First-principles data

MgPd₃Sn₃ [R-3] | DFT (r2SCAN) | reflectivity at 450 nm: 60 % | reflectivity at 550 nm: 54 % | reflectivity at 633 nm: 52 % | reflectivity at 650 nm: 52 %
layered perovskite Cs₃Sb₂Br₉ | r²SCANh | mean atomic volume: 38.5 Å^3/atom; vs measured: volume 37.80 Å³/atom (diffraction)
RaRhF₆ [R-3m] | DFT (r2SCAN) | calculated band-gap energy: 0.42 eV
Ba₂Ge₅N₈ [Pmn2₁] | hybrid DFT (HSE06) | calculated band-gap energy: 3.39 eV
TiO (201) deposited on AuSn (10-10) | r²SCAN+rVV10 | interface separation energy: 1.97 J m-2 | minimum distance across the interface d_min: 2.61 angstrom | contact potential across the interface: -1.30 eV
MgTeO₄ [P2₁/c] | DFT (r2SCAN) | hull distance: 0.0 meV per atom | cohesive energy E_c: 4.33 eV per atom | density ρ: 5.36 g/cm3 | formation energy E_f calculated with spin–orbit coupling (SOC): -1.763 eV per atom
Sc4RuAg3 [P4/mmm] | r²SCAN+SOC | heat of formation: -0.41 eV per atom
Au4Cu5Zn, (100) film, about 13 Å thick (on the ordered crystal's own axes) | DFT (PBEsol) (remark: doubtful) | density of states N(E) averaged over approximately E_F ± 0.2 eV: 0.300 states/eV per atom
D023 HfAl₃ [I4/mmm], spin-orbit: if heavy | the Boltzmann equation for a metal (r²SCAN, scaled by Ziman's formula, with PBEsol's spin-orbit correction) | r2SCAN Ziman electron-phonon resistivity at 77 K, SOC-corrected where applicable: 1.26 micro-ohm cm
Ru₂PtPd [P4/mmm], at the lattice parameters of Fe₂PtPd | hybrid DFT (HSE06) | softest optical mode frequency at q = 0 (negative if unstable): 91.50 cm^-1
1T-ZrSe₂ [P-3m1], Se self-interstitial (Seᵢ), growth conditions most conducive to defect formation | r²SCAN+rVV10 with HSE06 band edges (remark: further charges may be stable) | formation energy (E_F = E_g/2): 1.59 eV
IrZn₈Ga₂ [C2/m] | DFT (r2SCAN) | mean imaginary dielectric constant ε₂ due to interband transitions at wavelengths of 800 to 2500 nm: 44